Simulation summary

formula  symmetry  case  functional  remark  result  measured
BaLa2PtO5  P4/mbm  La on Pt's site, in the growth that favours it most  r2SCAN with HSE06 band edges  further charges may be stable  E_form at the VBM (q = +1) 0.87 eV; E_form at the VBM (q = 0) 3.65 eV; E_form at the VBM (q = -1) 8.31 eV  -
Bi2Sr4Te  I-42d, no. 122  (100) surface plane  r2SCAN+rVV10  -  E_surf 0.62 J m-2  -
HgSb4Sn2Zn  I-4, no. 82  -  GGA-PBEsol  -  calculated occupied-unoccupied gap 0.000 eV  -
Zr4AlC2  Cmcm  dilute S solute  r²SCAN  -  C-site substitutional solution enthalpy of S -3.78 eV; enthalpy of solution of S substituting for C at the solubility limit 0.10 eV; relaxation volume of S on the C site 9.5 Å³  -
Li3AsO4  Pmn21  -  r²SCAN  -  Fröhlich coupling constant α for electrons 1.90; electron polaron binding energy 168 meV; electron polaron mass 0.85 m_0; Frohlich coupling strength for holes 4.58; polaronic binding energy of a hole 424 meV; hole effective mass including the polaron correction 11 m_0  -
Ba2O9P2Te  P-1, no. 2  antisite Ba on the Te sublattice (Ba_{Te})  r2SCAN with HSE06 band edges  -  number of unpaired electrons in the -1 charge state 1; number of unpaired electrons in the -2 charge state 0.00  -
Cl6H8N2Ru  Fm-3m, no. 225  -  r2SCAN+rVV10  -  mass per unit volume 2.54 g/cm^3  -
B4WY  Pbam, no. 55  missing Y atom (v_{Y}), in the growth that favours it most  r2SCAN with HSE06 band edges  further charges may be stable  E_form at the VBM (q = -2) 4.52 eV; E_form at the VBM (q = -3) 5.01 eV  -
trilithium nitride  Pm-3m, no. 221  +1.5% uniaxial strain along [001]  DFT-LDA  -  calculated band gap Eg 0.96 eV  unstrained Li3N (hexagonal alpha-Li3N, P6/mmm): band gap = 2.18 eV (single crystal, optical measurement)
stannous monofluorophosphate  P21/c, no. 14  S on the F site (S_{F}), in the growth that favours it most  r2SCAN+rVV10 with HSE06 band edges  -  E_form at the VBM (q = 0) 1.34 eV; E_form at the VBM (q = -1) 3.06 eV  -
NaYO2  C2/c  -  r²SCAN  -  average phonon frequency of the Na atoms 201 cm^-1; average phonon frequency of the Y atoms 198 cm^-1; average phonon frequency of the O atoms 374 cm^-1  -
lithium ditungstate  P-1, no. 2  -  HSE  -  calculated direct gap Eg^dir 5.20 eV; calculated Eg (with SOC) 5.11 eV; calculated direct gap Eg,dir with spin-orbit coupling included 5.18 eV  optical gap = 4.03 eV (powder, absorption onset in UV-Vis diffuse reflectance)
neptunium trihydride  P-3m1, no. 164  -  r²SCAN  -  total magnetic moment per atom 0.00 μ_B/atom  -
C26H22CuN4O10  P-1, no. 2  -  r2SCAN+rVV10  -  ratio of bulk modulus to shear modulus 2.44; longitudinal wave velocity 3.55 km/s; sound velocity vT (shear mode) 1.83 km/s; average sound velocity 2.05 km/s; Debye temperature 286 K; minimal lattice thermal conductivity (k_min) 0.88 W/(m K)  -
Bi17O36WY6  P1, no. 1  element: Bi  r2SCAN, initial state alone  -  average Bi 4f7/2 binding energy in the initial-state approximation 157.31 eV; maximum Bi 4f7/2 BE difference between sites (initial-state estimate) 1.37 eV  -
MgZnO2  Pna21  (210) surface  r²SCAN  -  E_surf 1.34 J m-2  -
BeCdSeTe  Cc, no. 9  -  r²SCAN  -  atomic volume 25.1 A^3/atom  -
CoInSc2  P4/mmm, no. 123  -  r²SCAN  -  ΔHf -0.49 eV per atom  -
K2GeAs2  Ibam  Ni on Ge's site  DD-RSH-CAM  -  (-/2-) level relative to the valence band maximum 0.82 eV; (-/2-) level's depth below the conduction band minimum 1.14 eV  -
MgPb3S4  Cmmm, no. 65  -  r²SCAN  doubtful: two programs disagree under PBEsol  extinction coefficient κ (λ = 589 nm) 0.396  -
RbMnSnBr5  C2/c  -  r2SCAN+U+rVV10  -  conduction-band effective mass 1.80 m_0  -
CmBO3  Pnma, no. 62  -  r²SCAN  -  energy above hull (E_hull) 7 meV atom⁻¹; cohesive energy Ec 6.88 eV per atom; mass per unit volume 8.74 g/cm^3; total magnetic moment 0.00 μB per formula unit; formation energy per atom including spin-orbit coupling -3.160 eV per atom  -
Pd2Tl3  P-3m1, no. 164  -  GGA-PBEsol  -  min. optical phonon freq. at Γ (imag. as negative) 62.50 cm^-1  -
La8Nb2O51Ti2W12  P-3, no. 147  wavelength: 633, thickness: 10  r²SCAN  -  ΔR between polarizations at 633 nm 8 points; average C_abs/V of a small sphere in water (λ = 400–700 nm) 6.2 μm² per μm³; average C_abs/V of a small sphere in water (λ = 700–1350 nm) 43.6 μm² per μm³; average interband ε2 from 800 to 2500 nm 6.6  -
Cu4Sn4Ti3  Immm, no. 71  -  r²SCAN  -  total magnetic moment per atom 0.17 μ_B/atom  -
Mg2SnSe4  Pnma  -  r2SCAN+rVV10  -  elastic stiffness C11 75.9 GPa; elastic stiffness C12 32.4 GPa; elastic stiffness C13 27.0 GPa; elastic stiffness C22 74.9 GPa; elastic stiffness C23 25.9 GPa; elastic stiffness C33 116 GPa  -
TlBiS2  R-3m  -  r2SCAN+rVV10+SOC  -  ΔHf -0.44 eV per atom  -
CoFeNd2O6  P4/mmm, no. 123  at 10 GPa  revTPSS  doubtful: the cells may be in different spin or electronic states, so their differences needn't come from the stated change  total magnetic moment per atom 0.93 μ_B/atom  -
Zr2TlC  P63/mmc  -  r²SCAN  -  ΔHf -0.75 eV per atom  -
Ga3Al2P3S3  Pmm2  P vacancy, site 1c at 0.5 0 0.74  DD-RSH-CAM  further charges may be stable  (3+/+) level relative to the valence band maximum 0.45 eV; (3+/+) level's depth below the conduction band minimum 2.51 eV; (+/-) level relative to the valence band maximum 1.49 eV; (+/-) level's depth below the conduction band minimum 1.47 eV; (-/3-) level relative to the valence band maximum 2.65 eV; (-/3-) level's depth below the conduction band minimum 0.31 eV  -
Cl6GeMgPb  P-31c, no. 163  -  r2SCAN+rVV10  -  average atomic basin volume of lead from Bader analysis 24.4 Å³; average atomic basin volume of magnesium from Bader analysis 5.5 Å³; average atomic basin volume of germanium from Bader analysis 16.1 Å³; average atomic basin volume of chlorine from Bader analysis 31.3 Å³  -
Cl6LiPb2Rb  R3, no. 146  -  r2SCAN+rVV10  -  energy above hull (E_hull) 92 meV atom⁻¹; cohesive energy Ec 3.34 eV per atom; mass per unit volume 4.03 g/cm^3; formation energy per atom including spin-orbit coupling -1.629 eV per atom  -